| Formula | Symmetry | System | Theory | Remark | Result | experiment |
|---|---|---|---|---|---|---|
| Rb$_2$(O$_2$)F$_6$ | P1 | - | r²SCAN shifted to the HSE06 gap | - | refractive index in the long-wavelength limit 1.81; high-frequency relative permittivity 3.27; optical constant n at 589 nm 2.01; double refraction at long wavelengths 0.771; birefringence at 589 nm 1.100; Abbe number 3.7 | - |
| GdRh2 | Fd-3m | - | r²SCAN | - | C11 223 GPa; C12 133 GPa; C44 77.0 GPa | - |
| RbZn4(BO3)3 | P2/c | F on O's site, site 4g at 0.04 0.25 0.89 | r²SCAN with HSE06 band edges | further charges may be stable | (+1/−1) transition level above the valence band 3.84 eV; (+1/−1) transition level below the conduction band 0.93 eV | - |
| titanium tin boride (Ti$_5$Sn$_3$B) | P6$_3$/mcm | - | r²SCAN | - | L* value 76; redness (a*) 2; CIELAB b* 4; metric chroma C*$_{ab}$ 5 | - |
| A15 Ta$_3$Au | Pm$\bar{3}$n | - | PET-MAD-S 1.6 (machine-learned potential) | - | incompressibility 171 GPa | - |
| Au$_3$Cu$_2$ intermetallic | Immm | - | r²SCAN | - | incompressibility 153 GPa | - |
| m-ZrO$_2$ | - | Cl substitutional on O next to an Al substitutional on Zr | r²SCAN | - | E$_b$ ((Al$_\text{Zr}$–Cl$_\text{O}$)$^{0}$ from Al$_\text{Zr}^{-1}$ + Cl$_\text{O}^{+1}$, positive if bound) 1.65 eV | - |
| barium holmium copper oxide (BaHo$_2$CuO$_5$) | Pnma | 600 K | r²SCAN | - | κ$_{ph}$ 2.4 W/m-K; lattice thermal conductivity without isotope scattering 2.4 W/m-K; polycrystalline lattice thermal conductivity (100 nm grain size) 2.0 W/m-K; lattice thermal diffusivity α$_L$ 0.82 mm²/s; volumetric specific heat at constant volume 2.93 MJ/(m³ K); anharmonic linewidth/frequency (heat-capacity-weighted, %) 4.9 | - |
| BaSbAsO$_6$ | P312 | 16 GPa | DD-r²SCANH | - | computed direct band gap 7.380 eV | - |
| lithium rhodium germanide (LiRh$_2$Ge) | Fm$\bar{3}$m | - | r²SCAN | - | DOS at E$_F$ 0.25 per eV per atom | - |
| palladium gold phosphide (Pd$_8$AuP$_2$) | C2/m | - | r²SCAN | - | real dielectric function ε$_1$(633 nm) -4.1; imaginary relative permittivity (2nk) at 633 nm 18 | - |
| manganese iron phosphide (MnFe$_3$P$_4$) | Pm | - | r²SCAN | - | nearest-neighbour Fe–P distance 2.21 Å; nearest-neighbour Mn–P distance 2.25 Å | - |
| Ni4InSn6 | I-42m | - | r²SCAN | - | DOS at E$_F$ 0.53 per eV per atom | - |
| SrYCuTeSe2 | Cmcm | - | r²SCAN+rVV10 | - | EFG V$_{zz}$ (Se) 9.00 ×10²¹ V/m²; EFG asymmetry parameter η at the Se site 0.25 | - |
| In$_2$C$_3$N$_6$ | C2/m | [100] axis strained uniaxially by +1.5% | B3LYP | - | computed bandgap 2.62 eV | - |
| scheelite-type LuVO4 | I41/a | interstitial O, in the growth that favours it most | r²SCAN with HSE06 band edges | - | formation energy (E$_F$ = E$_g$/2) 3.11 eV | - |
| Cd$_{13}$TeS$_{12}$ | R$\bar{3}$ | - | r²SCAN+rVV10 | - | cell volume per atom 20.6 Å3/atom | - |
| CuGePS | R3m | - | LDA | - | E$_f$ -0.29 eV atom⁻¹ | - |
| CaSO4 | P6222 | - | a learned potential, harmonic, on a structure that the potential relaxed and DFT didn't | - | MLIP-predicted lowest ω$_{opt}$(Γ) (< 0 if imaginary) 41 cm-1; highest zone-centre mode wavenumber from an ML force field neglecting LO/TO splitting 1200 cm-1; MLIP-predicted frequency of the softest cell-doubling mode (negative for an unstable mode) 26 cm-1; largest imaginary phonon frequency from a machine-learning potential (given as negative, 0 if none) 0 cm-1; maximum phonon frequency (machine-learning potential) 1265 cm-1; average vibrational frequency calculated with a machine-learned force field 501 cm-1 | CaSO4 (Cmcm): highest zone-centre phonon = 1160 cm⁻¹ (Raman) |
| manganese indium fluoride (MnInF$_4$) | P$\bar{1}$ | - | r²SCAN+U | has imaginary modes | frequency of the most unstable phonon mode -67 cm-1; phonon cut-off frequency ν$_{max}$ 492 cm-1; highest zone-center longitudinal optical phonon frequency 492 cm-1 | - |
| SrNi2P2 | P4/nmm | - | r²SCAN | - | ρλ along the worst axis 27.4 ×10⁻¹⁶ Ω m² | - |
| Th$_2$Zn$_{17}$ intermetallic | R$\bar{3}$m | - | r²SCAN | - | Drude plasma frequency 3.82 eV; rms electron group velocity at E$_F$ 6.50 ×10⁵ m/s; resistivity–mean free path product (ρλ) 23.2 ×10⁻¹⁶ Ω m²; minimum unscreened plasma frequency 3.71 eV; maximum Drude plasma frequency 4.03 eV; ρ$_{0λ}$ along the best axis 21.7 ×10⁻¹⁶ Ω m² | - |
| bismuth copper manganese oxide (Bi$_2$CuMnO$_6$) | C2 | - | r²SCAN+U | - | C11 188 GPa; C12 68.9 GPa; C13 85.6 GPa; C22 209 GPa; C23 90.6 GPa; C33 242 GPa | - |
| geikielite (MgTiO$_3$) | R$\bar{3}$ | - | r²SCAN | - | E$_{hull}$ 0.0 meV atom⁻¹; cohesive energy per atom 6.22 eV atom⁻¹; mass density 3.90 g/cc | density = 3.896 g/cm³ (geikielite, rhombohedral, X-ray) |